Compound	Space group	System	Method	Calculated band gap [eV]	measured
YSi2	P6/mmm	+2.4% shear strain between [0001] and [1-100]	hybrid DFT (HSE06)	0.00	unstrained YSi2 (phase not stated): band gap 0 eV (metallic, no gap)
CaLiCsCl$_4$	P2$_1$/m	-	hybrid DFT (HSE06)	6.51	-
Rb$_3$BiAs$_2$O$_8$	P$\bar{3}$m1	-	hybrid DFT (HSE06)	4.04	-
Ti$_2$BiNaO$_6$	R3	-	hybrid DFT (HSE06)	4.16	Bi0.5Na0.5TiO3 (rhombohedral perovskite, R3c): band gap 3.3 eV
C$_5$H$_8$NO$_4$Tl	P2$_1$	-	r²SCAN+rVV10	3.93	-
Ag$_2$Rb$_3$Cl$_5$	Immm	-	hybrid DFT (HSE06)	3.64	-
cubic Y2O3	Ia-3	-	DFT (r2SCAN)	4.67	band gap 5.5 eV (bixbyite)
NbHfO₄	I4̄m2	-	hybrid DFT (HSE06)	0.00	-
cesium rubidium potassium hydride CsRb₂KH₄	P4/mmm, No. 123	under biaxial strain of -1.5% in the (001) plane	DFT-PBEsol	1.95	-
Cu2FeTi3(PO4)6	P1	-	hybrid DFT (HSE06)	0.08	-
Nb$_4$RbBr$_{11}$	Pmma	-	hybrid DFT (HSE06)	1.10	-
UCe$_2$Rb$_2$Se$_6$	C2/m	-	hybrid DFT (HSE06)	2.49	-
TaCo$_2$Se$_3$	P2$_1$/m	-	hybrid DFT (HSE06)	0.11	-
Ga$_2$Sr$_2$I	P6$_3$/mmc	-	hybrid DFT (HSE06)	0.00	-
K$_3$Ge(OH)S$_3$·H$_2$O	P$\bar{1}$	-	hybrid DFT (HSE06)	4.28	band gap 3.7 eV (triclinic)
Au$_4$Si	I4/m	-	BEEF-vdW	0.00	-
SnHf$_2$Se$_6$	C2/m	-	B3PW91	1.32	-
Sr3Ca3Ti2Ge4O18	P1	-	DFT (r2SCAN)	3.39	-
PtCu	P4mm	-	DFT-PBEsol	0.00	-
GeS$_2$	P4$_2$/nmc	-	hybrid DFT (HSE06)	2.26	GeS2 (phase not stated): band gap 3.4 eV
CdCe$_2$Rb$_3$S$_6$	C2/m	-	hybrid DFT (HSE06)	0.32	-
Mg$_4$Li$_{10}$O$_9$	P4$_2$/nmc	-	hybrid DFT (HSE06)	5.60	-
Cu2HgGeTeS3	Cm	-	HSE06+D3	1.02	-
Cu$_4$YP$_2$	P4$_2$/mnm	-	r²SCAN+SOC	0.00	-